Computed values

antifluorite sodium telluride by DFT (PBE) -> volume per atom 33.4 Å3/atom; vs lab value: volume = 32.60 Å³/atom (diffraction)
Mo2N3 (space group C2/m), (011) surface by DFT (r2SCAN) -> work function Φ 4.00 eV
WRu (space group P4/mmm) by DFT (PBE) -> softest optical mode frequency at q = 0 (negative if unstable) 138.6 cm^-1
SbBO3 (space group P21) by r2SCAN+D4 -> fraction of antimony s states at the valence band edge 19 %
ScTeBr (space group Pmmn) by vdW-DF3-opt2 -> formation enthalpy -1.45 eV atom⁻¹
alpha-magnesium hydride by DFT (PBEsol) (remark: doubtful) -> average linear CTE at 300 K 3.926 ppm/K, α⊥c(300 K) 2.178 ppm/K, Grüneisen parameter at 300 K 0.300
LaRhZn (space group Pnma) by DFT (r2SCAN) -> mass per unit volume 8.29 g/cm3, E_hull (compound itself excluded from the hull) 7 meV/atom, cohesive energy of the solid 4.31 eV atom⁻¹, DOS at the Fermi level 0.49 per eV per atom
NbSiAs (space group P4/nmm), under biaxial strain of +1% in the (001) plane by DFT (PBEsol) (remark: doubtful) -> room-temperature resistivity 42.1 micro-ohm cm; vs lab value: unstrained NbSiAs (P4/nmm): resistivity = 410 μΩ cm (300 K)